First-principles data

With DFT (r2SCAN), we obtain for ZnMoN2 (P63mc) an electrons per atom (filled shells, Zn 3d) of 9.9, a band centre from the valence band top (filled shells, Zn 3d) of -8.28 eV, an electrons per atom (filled shells, Mo 4d) of 4.3, a band centre from the valence band top (filled shells, Mo 4d) of -4.39 eV, an electrons per atom (filled shells, N 2p) of 4.3 and a band centre from the valence band top (filled shells, N 2p) of -5.15 eV. Calculations on TaW2Mo8 (C2/m) with HLE17 yield a density of states within about 0.4 eV of the Fermi level of 0.654 states/eV per atom. Calculations on Ag2GeHgS4 (Pc) with r2SCAN + spin-orbit coupling (remark: The undoped crystal's own electrons and holes change the coefficient by 10 μV/K or more up to 10¹⁹ per cm³ at 900 K, and the second set's often at heavier doping and lower temperature too. Those values hang on the gap, and on giving electrons and holes the same relaxation time. r2SCAN usually makes a gap too narrow. HSE06 gives these bands a gap of 1.54 eV) yield a undoped conductivity over relaxation time (best conducting, 600 K) of 0.0014 ×10¹⁸ per Ω m s, a undoped conductivity over relaxation time (best conducting, 900 K) of 0.043 ×10¹⁸ per Ω m s, a undoped conductivity over relaxation time (second, 600 K) of 0.0013 ×10¹⁸ per Ω m s, a undoped conductivity over relaxation time (second, 900 K) of 0.039 ×10¹⁸ per Ω m s, a undoped conductivity over relaxation time (third, 600 K) of 0.0012 ×10¹⁸ per Ω m s and a undoped conductivity over relaxation time (third, 900 K) of 0.038 ×10¹⁸ per Ω m s. With DFT (r2SCAN), we obtain for Be5Fe (F-43m) an electrons per atom (filled shells, Fe 3d) of 6.7 and a band centre from the Fermi level (filled shells, Fe 3d) of -2.40 eV. As measured, BaGe7P12 (R-3) has a band gap of 1.6 eV (powder, diffuse reflectance). Calculations on BaGe7P12 (R-3) with hybrid DFT (HSE06) yield a computed band gap of 0.24 eV. Calculations on AlIn4NSb4 (R3m) with PET-OMat-S (machine-learned potential) (remark: without LO-TO splitting) yield a highest zone-center phonon frequency of 476 cm⁻¹. Calculations on AsBa6I3Sb2 (C2/m) with r2SCAN+rVV10 yield a volume of 43.9 Å³ per atom. Calculations on Ga2Na2S3Se (P3m1) (under an applied pressure of 3 GPa) with HSE06+D3(BJ) (remark: without LO-TO splitting) yield a highest zone-center phonon frequency of 377 cm⁻¹. With PET-OMat-S (machine-learned potential), we obtain for AgGaSeTe (I2_12_12_1) a volume of 28.7 Å³ per atom. With DFT (r2SCAN), we obtain for IrRuScSi2 (I-4m2) a resistivity times mean free path along worst axis of 17.5 ×10⁻¹⁶ Ω m². Calculations on Ba2Cu3O4F2 (I4/mmm) with DFT (r2SCAN) yield a mean electron effective mass of 1.10 electron masses. Calculations on Ba2CrS6Ta (R-3m) with DFT (r2SCAN) yield a Curie Weiss temperature of -148 K. With DFT (r2SCAN), we obtain for FeIr5Rh2 (I4/mmm) a states at the Fermi level of 0.87 per eV per atom. Calculations on a V_Ba center in Ba2O3Zn (C2/c) (Wyck. 8f, x/a = 0.23, y/b = 0.21, z/c = 0.35) with r2SCAN with HSE06 band edges (remark: further charges may be stable) yield a unpaired electrons (charge -1) of 1 and a unpaired electrons (charge -2) of 0.00. Calculations on AlB2GaSb4 (Amm2) with Hartree-Fock+SOC yield a volume of 24.2 Å³ per atom. With r2SCAN+U, we obtain for Fe2O5Sr (C2/m) (remark: the magnetic order is undecided) a largest atomic moment of 3.55 μB, a magnetisation of 0.00 T, a size of the spin polarisation at Fermi level of 0.00 % and a lead of parallel spins over the best other order of -28 meV per magnetic atom. With DFT (r2SCAN), we obtain for AuGa6La (P4/mmm) (under an applied pressure of 15 GPa) a density of states within about 0.2 eV of the Fermi level of 0.235 states/eV per atom. With DFT (r2SCAN), we obtain for Sr2Ti4O9F2 (C2/m) (at 300 K) a frequency below which heat is carried in 100 nm grains (50%) of 111 cm-1 and a frequency below which heat is carried in 100 nm grains (90%) of 414 cm-1. Calculations on electrons in NaSr3NbO6 (R-3c) with HSE06 + spin-orbit coupling yield a Seebeck coefficient at 300 K (doping 1e+18 per cm³) of -651 μV/K, a Seebeck coefficient at 300 K (doping 1e+19 per cm³) of -454 μV/K, a Seebeck coefficient at 300 K (doping 1e+20 per cm³) of -267 μV/K and a Seebeck coefficient at 300 K (doping 1e+21 per cm³) of -108 μV/K. Calculations on a H_i center in marcasite-type iron diselenide with r2SCAN with HSE06 band edges yield a transition level above valence band (+1/-1) of 1.11 eV and a transition level below conduction band (+1/-1) of 0.48 eV. Calculations on CoSiTi (P-62m) with DFT (r2SCAN) yield a resistivity times mean free path along worst axis of 219 ×10⁻¹⁶ Ω m². With r2SCAN+rVV10, we obtain for the interface between Cd (0001) and β-gallia-structured Al2O3 (100) (remark: this method failed a lab check: a work of adhesion's change between two substrates) a work of separation of 0.41 J/m², a work of adhesion (at most twice the metal's surface energy) of 0.41 J/m² and a contact angle of 97 degrees. Calculations on CoMgO4Pd (Imma) with r2SCAN+U yield an elastic constant (C11) of 237 GPa, an elastic constant (C12) of 89.7 GPa, an elastic constant (C13) of 131 GPa, an elastic constant (C22) of 285 GPa, an elastic constant (C23) of 137 GPa and an elastic constant (C33) of 213 GPa. Calculations on the cubic Si (111)/monoclinic Sc2Si2O7 (110) interface with r2SCAN+rVV10 with HSE06 band edges yield a valence offset (film less substrate) of 4.62 eV and a conduction offset (film less substrate) of -0.654 eV. With DFT (r2SCAN), we obtain for Au5Cr (C2/m) (remark: metallic, and in good metals electrons carry most of the heat) a bulk over shear modulus of 4.71, a longitudinal sound speed of 3.33 km/s, a transverse sound speed of 1.36 km/s, a mean sound speed of 1.54 km/s, a Debye temperature of 177 K and a minimum lattice thermal conductivity of 0.50 W/(m K). Calculations on Si on As's site in Cd3(AsO4)2 (P21/c) (site 4e at 0.08 0.64 0.89) with r2SCAN with HSE06 band edges (remark: further charges may be stable) yield a unpaired electrons (charge 0) of 1 and a unpaired electrons (charge -1) of 0.00. With r2SCAN+rVV10 with HSE06 band edges, we obtain for a C_Bi center in BiCa2F (P2_1/c) (remark: further charges may be stable) a transition level above valence band (0/-1) of 0.47 eV and a transition level below conduction band (0/-1) of 1.09 eV. Calculations on UPt (Cmcm) with DFT (r2SCAN) yield a sizes of spin moments (with spin-orbit coupling, U) of 2.08 μB. Calculations on AlGa7P8 (F-43m) with DFT (r2SCAN) yield a field gradient Vzz (Al) of 0.00 ×10²¹ V/m². Calculations on KLaSe2 (P-3m1) with WC yield a computed band gap of 2.15 eV. Calculations on a Hg_Li center in CsHgLiTe2 (I-4m2) (growth conditions most conducive to defect formation) with r2SCAN+rVV10 with HSE06 band edges (remark: further charges may be stable) yield a formation energy with Fermi level in mid gap of 0.20 eV. Calculations on TiZn4Zr3 (P4/mmm) with DFT (r2SCAN) yield an elastic constant (C11) of 147 GPa, an elastic constant (C12) of 93.2 GPa, an elastic constant (C13) of 96.5 GPa, an elastic constant (C33) of 155 GPa, an elastic constant (C44) of 82.3 GPa and an elastic constant (C66) of 85.6 GPa.